Ba<sub>3</sub>Ta<sub>6</sub>Si<sub>4</sub>O<sub>26</sub> (P-62m, hexagonal)
functional: DFT-r2SCAN
volume: 14.0 Å³/atom
measured: volume 13.91 Å³/atom (diffraction)

CaTa2O6 (C2/m)
functional: DFT-r2SCAN
volume: 13.8 Å³/atom
measured: CaTa2O6 (Pnma): volume 12.41 Å³/atom (diffraction)

UNi2In (Fm-3m), +3.6% biaxial strain in the (001) plane
functional: BEEF-vdW
volume: 18.1 Å³/atom

GdFe<sub>4</sub>Al<sub>8</sub> (I4/mmm, tetragonal)
functional: DFT-r2SCAN
volume: 14.7 Å³/atom